As<sub>4</sub>BeMgSi<sub>2</sub> in I-4, CB electrons
functional: HSE06 + spin-orbit coupling
(PF/τ)_max (300 K): 11 ×10¹⁰ W/(m K² s)
(PF/τ)_max (600 K): 37 ×10¹⁰ W/(m K² s)
(PF/τ)_max (900 K): 74 ×10¹⁰ W/(m K² s)

Ca2PO3N in Pnma, P 2p3/2 core level
functional: HSE06
binding energy E<sub>B</sub> (E<sub>VBM</sub> = 0): 130.55 eV

Yb(SeO<sub>3</sub>)F (ytterbium fluoride selenite) in P2<sub>1</sub>/c
functional: r2SCAN
electron DOS mass m<sub>de</sub>: 18 m₀
electron effective density of states (Nc) at room temperature: 2e+21 cm⁻³
gap to the next-higher conduction band in the same spin channel: 0.00 eV
separation between the spin-up and spin-down conduction band minima: 4.17 eV
m<sub>h</sub>*: 3.0 m₀
density of states effective mass of holes: 2.8 m₀

FeCo3Ni3 in P63/m
functional: r2SCAN
energy difference ΔE = E(AFM) − E(FM) with both states in the same structure: 98.9 meV per magnetic atom
Δ(E_↑↓ − E_↑↑) per 1% increase in cell volume: -0.95 meV per magnetic atom
FM/AFM ratio of local magnetic moment magnitudes: 1.04
volume change on going from antiparallel to parallel spin order: -0.66 %

AlCo<sub>4</sub>Nb in F-43m, +1.5% [001] uniaxial strain, lateral dimensions fixed
functional: WC
near-Fermi-level density of states (DOS, window half-width ≈ 0.2 eV): 1.264 states/eV per atom

CuPd5Se8 in F-43m
functional: r2SCAN
imaginary part of the interband dielectric function at 0.5 eV: 28
imaginary part of the interband dielectric function at 0.75 eV: 33
imaginary part of the interband dielectric function at 1 eV: 31
imaginary part of the interband dielectric function at 1.25 eV: 30
imaginary part of the interband dielectric function at 1.5 eV: 30
imaginary part of the interband dielectric function at 2 eV: 19

FeIn2Se4 in I-42m, at 600 K
functional: r²SCAN+rVV10
lattice thermal conductivity κ<sub>L</sub> of an individual 100 nm crystallite along the a axis: 1.7 W/(m K)
κ<sub>L</sub> ∥ b (within one 100 nm grain): 1.7 W/(m K)
c-axis lattice thermal conductivity of a single 100 nm grain: 1.6 W/(m K)

CuN<sub>8</sub>Ti<sub>4</sub>Zn<sub>3</sub> in P1
functional: r2SCAN
magnetic moment per atom: 0.00 μ_B/atom

GeSi<sub>5</sub> in P3m1, under an applied pressure of 1.5 GPa
functional: PBEsol
lowest Γ-point phonon frequency excluding acoustic modes (imaginary reported as negative): 82.41 1/cm
mean κ<sub>lat</sub> (T = 300 K): 59.99 W/(m K)
lattice contribution to the thermal conductivity normal to the c axis at room temperature: 66.53 W/(m K)
average κ<sub>L</sub> at room temperature (isotopically pure): 66.51 W/(m K)

Al<sub>2</sub>MgO<sub>6</sub>V in P1
functional: r²SCAN+U
magnetic moment per atom: 0.10 μ_B/atom

FeMgO<sub>8</sub>P<sub>2</sub>Sr in P-1
functional: r²SCAN+U
magnetic moment per atom: 0.00 μ_B/atom

CdGaSSb in R3m
functional: HSE06 + spin-orbit coupling
undoped electrical conductivity over relaxation time along the a axis at 600 K: 0.0032 ×10¹⁸ per Ω m s
undoped electrical conductivity over relaxation time along the a axis at 900 K: 0.053 ×10¹⁸ per Ω m s
ratio of c-axis electrical conductivity to relaxation time at 600 K without doping: 0.0023 ×10¹⁸ per Ω m s
ratio of c-axis electrical conductivity to relaxation time at 900 K without doping: 0.040 ×10¹⁸ per Ω m s

Cr<sub>2</sub>O<sub>4</sub>Sr in P2<sub>1</sub>/m
functional: r²SCAN+U
atomic volume: 12.1 Å³/atom
measured: Cr2O4Sr (Pmmn): volume = 12.51 Å³/atom (diffraction)

InPd<sub>6</sub>Ta in P4/mmm
functional: r2SCAN
bare plasma frequency ω<sub>pl</sub>: 2.46 eV
rms electron group velocity at E<sub>F</sub>: 5.62 ×10⁵ m/s
product of electrical resistivity ρ and carrier mean free path λ: 49.2 ×10⁻¹⁶ Ω m²
lowest free-carrier plasma energy: 2.44 eV
largest principal plasma frequency: 2.48 eV
product of resistivity and electron mean free path along the most favourable axis: 49.0 ×10⁻¹⁶ Ω m²

CoPt<sub>2</sub>Rh<sub>9</sub> in P4/mmm
functional: r2SCAN
J<sub>s</sub>: 0.29 T
P(E<sub>F</sub>): -6 %

AlIn<sub>3</sub>N<sub>4</sub> in Cm
functional: r²SCAN+rVV10
modulus of rigidity: 67 GPa
tensile modulus: 176 GPa

CuGeO<sub>3</sub> (copper metagermanate) in P2<sub>1</sub>/c
functional: r2SCAN
largest spin magnetic moment in an atom-centered sphere: 0.67 μ_B
energy of the most stable non-altermagnetic spin configuration with respect to the most stable altermagnetic one: -0.8 meV per magnetic atom

AuF<sub>6</sub>Mg in C2/c
functional: HSE06
calculated smallest direct gap: 2.52 eV
bandgap calculated with spin–orbit coupling (SOC): 2.43 eV

Cl<sub>5</sub>La<sub>2</sub>Na<sub>2</sub>Sb in I4/mmm
functional: evGW@r²SCAN
calculated minimum direct band gap: 0.523 eV

trigonal ZrS<sub>2</sub>(0001)/orthorhombic SrCaGe(001)
functional: r²SCAN+rVV10
work of separation: 1.11 J m-2
shortest interatomic distance across the interface: 2.81 Å
interface dipole Δ: 3.01 eV

B<sub>2</sub>Cr<sub>2</sub>Ni in Immm
functional: r2SCAN
vibrational free energy at 50 K: 71 meV atom⁻¹
vibrational free energy at 100 K: 70 meV atom⁻¹
vibrational free energy at 200 K: 64 meV atom⁻¹
vibrational free energy at 298 K: 50 meV atom⁻¹
vibrational free energy at 600 K: -27 meV atom⁻¹
vibrational free energy at 1000 K: -184 meV atom⁻¹

Sr3Au2Sn2 in C2/m
functional: r2SCAN
bulk modulus B: 42 GPa

GaHfRhSc in P4mm
functional: r2SCAN
g(E<sub>F</sub>): 0.49 per eV per atom

Ag<sub>2</sub>Yb in I4/mmm
functional: r2SCAN
reflectivity (450 nm): 47 %
reflectivity (550 nm): 52 %
reflectivity (633 nm): 67 %
reflectivity (650 nm): 69 %